DFT results

crystal, symmetry, system, theory, result, experiment
GaAl₂P₃, "Imm2, #44", -, PET-OMAD-S (machine-learned potential), lowest optical phonon frequency at Γ (imaginary shown as negative) 106.8 cm-1; average linear CTE at 300 K 3.398 ppm/°C; Grüneisen constant γ at 300 K 0.482; heat capacity at constant pressure (300 K) 126.96 J/(mol K); standard entropy at 298.15 K 140.82 J/(mol K), -
scandium sesquisulfide (Sc2S3), "C2/m, #12", -, r2SCAN, lowest optical phonon frequency at Γ (imaginary shown as negative) 128.1 cm-1; average linear CTE at 300 K 10.50 ppm/°C; Grüneisen constant γ at 300 K 1.119; heat capacity at constant pressure (300 K) 112.95 J/(mol K); standard entropy at 298.15 K 126.60 J/(mol K), Sc2S3 (Fddd): standard entropy = 29.5 cal/(mol K) (298 K)
In₄P₂AsSb, "P4̄m2, #115", -, PBEsol, lowest optical phonon frequency at Γ (imaginary shown as negative) 38.48 cm-1; average linear CTE at 300 K 4.974 ppm/°C; Grüneisen constant γ at 300 K 0.612; heat capacity at constant pressure (300 K) 187.60 J/(mol K); standard entropy at 298.15 K 297.60 J/(mol K), -
TaIrSi, "F4̄3m, #216", -, r2SCAN, lowest optical phonon frequency at Γ (imaginary shown as negative) 201.2 cm-1; average linear CTE at 300 K 4.784 ppm/°C; Grüneisen constant γ at 300 K 1.518; heat capacity at constant pressure (300 K) 68.46 J/(mol K); standard entropy at 298.15 K 84.48 J/(mol K), -
MgCdGe₂P₄, "I4̄, #82", -, PBEsol, lowest optical phonon frequency at Γ (imaginary shown as negative) 73.75 cm-1; average linear CTE at 300 K 4.312 ppm/°C; Grüneisen constant γ at 300 K 0.552; heat capacity at constant pressure (300 K) 176.56 J/(mol K); standard entropy at 298.15 K 224.64 J/(mol K), -
barium disilicide (BaSi2), "P4₃32, #212", -, PET-OMAD-S (machine-learned potential), lowest optical phonon frequency at Γ (imaginary shown as negative) 57.79 cm-1; average linear CTE at 300 K 12.09 ppm/°C; Grüneisen constant γ at 300 K 1.204; heat capacity at constant pressure (300 K) 69.63 J/(mol K); standard entropy at 298.15 K 96.90 J/(mol K), BaSi2 (Pnma): linear thermal expansion coefficient = 8.2 10⁻⁶/K (293 to 923 K)
AuGaS2, Cc, -, r2SCAN, lowest optical phonon frequency at Γ (imaginary shown as negative) 59.37 cm-1; average linear CTE at 300 K 9.395 ppm/°C; Grüneisen constant γ at 300 K 0.479; heat capacity at constant pressure (300 K) 90.68 J/(mol K); standard entropy at 298.15 K 135.56 J/(mol K), -
4H-silicon carbide (SiC), "P6₃mc, #186", under 2.5 GPa pressure, PET-OMAD-S (machine-learned potential), lowest optical phonon frequency at Γ (imaginary shown as negative) 185.8 cm-1; average linear CTE at 300 K 2.168 ppm/°C; α⊥c(300 K) 1.813 ppm/°C; linear thermal expansivity along c at 300 K 2.876 ppm/°C; Grüneisen constant γ at 300 K 0.660; heat capacity at constant pressure (300 K) 27.10 J/(mol K), "SiC (4H, P63mc) at ambient pressure: linear thermal expansion coefficient = 4 10⁻⁶/K, linear thermal expansion coefficient = 4.2 10⁻⁶/K (in the basal plane), linear thermal expansion coefficient = 4.68 10⁻⁶/K (along c), heat capacity = 27.6 J/(mol K) (298 K); SiC (phase not stated) at ambient pressure: Grüneisen parameter = 0.76 (300 K)"
GaAl₄As₅, "I4̄m2, #119", -, PET-OMAD-S (machine-learned potential), lowest optical phonon frequency at Γ (imaginary shown as negative) 62.54 cm-1; average linear CTE at 300 K 3.318 ppm/°C; Grüneisen constant γ at 300 K 0.408; heat capacity at constant pressure (300 K) 224.1 J/(mol K); standard entropy at 298.15 K 301.4 J/(mol K), -
Sr₃S₂Se, "P3̄m1, #164", -, PET-OMAD-S (machine-learned potential), lowest optical phonon frequency at Γ (imaginary shown as negative) 82.64 cm-1; average linear CTE at 300 K 13.41 ppm/°C; α⊥c(300 K) 12.56 ppm/°C; linear thermal expansivity along c at 300 K 15.11 ppm/°C; Grüneisen constant γ at 300 K 1.340; heat capacity at constant pressure (300 K) 145.74 J/(mol K), -
AuSbO₄, "C2/c, #15", -, r2SCAN, lowest optical phonon frequency at Γ (imaginary shown as negative) 92.04 cm-1; Grüneisen constant γ at 300 K 0.355; heat capacity at constant pressure (300 K) 110.88 J/(mol K); standard entropy at 298.15 K 121.38 J/(mol K), -
IrRh, "P6̄m2, #187", -, PET-OMAD-S (machine-learned potential), lowest optical phonon frequency at Γ (imaginary shown as negative) 149.1 cm-1; average linear CTE at 300 K 8.089 ppm/°C; α⊥c(300 K) 6.729 ppm/°C; linear thermal expansivity along c at 300 K 10.81 ppm/°C; Grüneisen constant γ at 300 K 2.817; heat capacity at constant pressure (300 K) 48.30 J/(mol K), -
Ba₂SrO₃, "P3̄m1, #164", -, PET-OMAD-S (machine-learned potential), lowest optical phonon frequency at Γ (imaginary shown as negative) 51.45 cm-1; average linear CTE at 300 K 16.75 ppm/°C; α⊥c(300 K) 11.44 ppm/°C; linear thermal expansivity along c at 300 K 27.36 ppm/°C; Grüneisen constant γ at 300 K 1.905; heat capacity at constant pressure (300 K) 143.88 J/(mol K), -
platinum ditelluride (PtTe2), "Pa3̄, #205", -, r2SCAN, lowest optical phonon frequency at Γ (imaginary shown as negative) 51.64 cm-1; heat capacity at constant pressure (300 K) 75.00 J/(mol K); standard entropy at 298.15 K 137.49 J/(mol K), "PtTe2 (P-3m1): heat capacity = 75.12 J/(mol K) (298.15 K, adiabatic calorimetry), standard entropy = 28.92 cal/(mol K) (298 K)"
TiHf₂B₆, "P6/mmm, #191", -, PET-OMAD-S (machine-learned potential), lowest optical phonon frequency at Γ (imaginary shown as negative) 175.8 cm-1; average linear CTE at 300 K 5.928 ppm/°C; Grüneisen constant γ at 300 K 1.418; heat capacity at constant pressure (300 K) 146.25 J/(mol K); standard entropy at 298.15 K 118.80 J/(mol K), -
cubic perovskite barium tin oxide (BaSnO3), -, -, PBEsol, lowest optical phonon frequency at Γ (imaginary shown as negative) 121.3 cm-1; average linear CTE at 300 K 10.23 ppm/°C; Grüneisen constant γ at 300 K 1.874; heat capacity at constant pressure (300 K) 106.35 J/(mol K); standard entropy at 298.15 K 128.90 J/(mol K), "linear thermal expansion coefficient = 9.3 10⁻⁶/K (cubic, ceramic, 300 to 1773 K, about 95% dense, dilatometry)"
CdIn₂SnO₆, "R3̄, #148", -, PBEsol, lowest optical phonon frequency at Γ (imaginary shown as negative) 85.32 cm-1; average linear CTE at 300 K 4.833 ppm/°C; Grüneisen constant γ at 300 K 0.759; heat capacity at constant pressure (300 K) 202.6 J/(mol K); standard entropy at 298.15 K 223.2 J/(mol K), -
fluorite-type PtSn₂, "Fm3̄m, #225", -, PET-OMAD-S (machine-learned potential), lowest optical phonon frequency at Γ (imaginary shown as negative) 128.4 cm-1; average linear CTE at 300 K 12.75 ppm/°C; Grüneisen constant γ at 300 K 1.961; heat capacity at constant pressure (300 K) 74.64 J/(mol K); standard entropy at 298.15 K 132.69 J/(mol K), -
nickel monoboride (NiB), "Pnma, #62", -, PBEsol, lowest optical phonon frequency at Γ (imaginary shown as negative) 179.1 cm-1; average linear CTE at 300 K 8.707 ppm/°C; Grüneisen constant γ at 300 K 1.839; heat capacity at constant pressure (300 K) 38.14 J/(mol K); standard entropy at 298.15 K 34.98 J/(mol K), "NiB (Cmcm): heat capacity = 34.63 J/(mol K) (298.15 K), standard entropy = 30.1 J/(mol K) (298 K)"
2H-zinc(II) selenide (ZnSe), -, -, PET-OMAD-S (machine-learned potential), lowest optical phonon frequency at Γ (imaginary shown as negative) 54.42 cm-1; average linear CTE at 300 K 8.922 ppm/°C; α⊥c(300 K) 8.996 ppm/°C; linear thermal expansivity along c at 300 K 8.775 ppm/°C; Grüneisen constant γ at 300 K 0.969; heat capacity at constant pressure (300 K) 47.70 J/(mol K), "ZnSe (F-43m): linear thermal expansion coefficient = 7 10⁻⁶/K (300 K), linear thermal expansion coefficient = 7 10⁻⁶/K (298 K, approximate value), Grüneisen parameter = 0.75 (high-temperature value, thermal expansion), heat capacity = 48.4 J/(mol K) (Kodak Irtran 4); ZnSe (cubic, F-43m): linear thermal expansion coefficient = 7 10⁻⁶/K"
SnSi₅, "Cmc2₁, #36", -, r2SCAN, lowest optical phonon frequency at Γ (imaginary shown as negative) 44.67 cm-1; average linear CTE at 300 K 2.430 ppm/°C; Grüneisen constant γ at 300 K 0.361; heat capacity at constant pressure (300 K) 125.28 J/(mol K); standard entropy at 298.15 K 142.80 J/(mol K), -
SiN₂, "Pa3̄, #205", -, PET-OMAD-S (machine-learned potential), lowest optical phonon frequency at Γ (imaginary shown as negative) 400.9 cm-1; average linear CTE at 300 K 3.660 ppm/°C; Grüneisen constant γ at 300 K 1.349; heat capacity at constant pressure (300 K) 36.39 J/(mol K); standard entropy at 298.15 K 18.498 J/(mol K), -
Au₂In, "I4/mmm, #139", -, PBEsol, lowest optical phonon frequency at Γ (imaginary shown as negative) 84.01 cm-1; average linear CTE at 300 K 19.63 ppm/°C; α⊥c(300 K) 20.62 ppm/°C; linear thermal expansivity along c at 300 K 17.66 ppm/°C; Grüneisen constant γ at 300 K 2.871; heat capacity at constant pressure (300 K) 78.06 J/(mol K), -
LiAlSi, "F4̄3m, #216", -, PBEsol, lowest optical phonon frequency at Γ (imaginary shown as negative) 348.9 cm-1; average linear CTE at 300 K 11.59 ppm/°C; Grüneisen constant γ at 300 K 1.124; heat capacity at constant pressure (300 K) 63.75 J/(mol K); standard entropy at 298.15 K 60.69 J/(mol K), -
La3SnO, Pm-3m, -, PBEsol, lowest optical phonon frequency at Γ (imaginary shown as negative) 98.69 cm-1; average linear CTE at 300 K 11.02 ppm/°C; Grüneisen constant γ at 300 K 1.604; heat capacity at constant pressure (300 K) 122.70 J/(mol K); standard entropy at 298.15 K 202.80 J/(mol K), -
Cu2Si, Immm, -, PBEsol, lowest optical phonon frequency at Γ (imaginary shown as negative) 145.2 cm-1; average linear CTE at 300 K 18.01 ppm/°C; Grüneisen constant γ at 300 K 2.483; heat capacity at constant pressure (300 K) 73.05 J/(mol K); standard entropy at 298.15 K 94.02 J/(mol K), -
NaBaP, "P6̄2m, #189", -, PBEsol, lowest optical phonon frequency at Γ (imaginary shown as negative) 66.71 cm-1; average linear CTE at 300 K 18.29 ppm/°C; Grüneisen constant γ at 300 K 1.376; heat capacity at constant pressure (300 K) 73.38 J/(mol K); standard entropy at 298.15 K 113.49 J/(mol K), -
Ba2HfPdO6, Fm-3m, -, PBEsol, lowest optical phonon frequency at Γ (imaginary shown as negative) 119.7 cm-1; average linear CTE at 300 K 8.042 ppm/°C; Grüneisen constant γ at 300 K 1.631; heat capacity at constant pressure (300 K) 205.7 J/(mol K); standard entropy at 298.15 K 231.7 J/(mol K); linear birefringence (e-ray index minus o-ray index) 0.000, -
beta-cristobalite silicon dioxide (SiO2), "I4̄2d, #122", -, PET-OMAD-S (machine-learned potential), lowest optical phonon frequency at Γ (imaginary shown as negative) 129.6 cm-1; average linear CTE at 300 K 13.19 ppm/°C; α⊥c(300 K) 18.25 ppm/°C; linear thermal expansivity along c at 300 K 3.078 ppm/°C; Grüneisen constant γ at 300 K 0.496; heat capacity at constant pressure (300 K) 45.90 J/(mol K), "SiO2 (amorphous): linear thermal expansion coefficient = 0.5 10⁻⁶/K (300 K); SiO2 (low quartz, P3121): linear thermal expansion coefficient = 14 10⁻⁶/K (along c, 273 to 833 K); SiO2 (quartz, P3121): linear thermal expansion coefficient = 14.6 10⁻⁶/K (in the basal plane, 273 to 373 K); SiO2 (α): heat capacity = 44.43 J/(mol K) (298 K); SiO2 (α, hexagonal, P3121): Grüneisen parameter = 0.7 (high-temperature value, thermal expansion)"
CdBiP, "I2₁2₁2₁, #24", -, r2SCAN, lowest optical phonon frequency at Γ (imaginary shown as negative) 38.20 cm-1; average linear CTE at 300 K 8.917 ppm/°C; Grüneisen constant γ at 300 K 0.653; heat capacity at constant pressure (300 K) 71.28 J/(mol K); standard entropy at 298.15 K 126.72 J/(mol K), -
AsB₃O₆, "C2, #5", -, PET-OMAD-S (machine-learned potential), lowest optical phonon frequency at Γ (imaginary shown as negative) 124.6 cm-1; average linear CTE at 300 K 4.257 ppm/°C; Grüneisen constant γ at 300 K 0.236; heat capacity at constant pressure (300 K) 141.3 J/(mol K); standard entropy at 298.15 K 135.6 J/(mol K), -
HfZrCB, "P4/mmm, #123", -, PBEsol, lowest optical phonon frequency at Γ (imaginary shown as negative) 170.5 cm-1; average linear CTE at 300 K 5.849 ppm/°C; α⊥c(300 K) 5.641 ppm/°C; linear thermal expansivity along c at 300 K 6.266 ppm/°C; Grüneisen constant γ at 300 K 1.474; heat capacity at constant pressure (300 K) 78.80 J/(mol K), -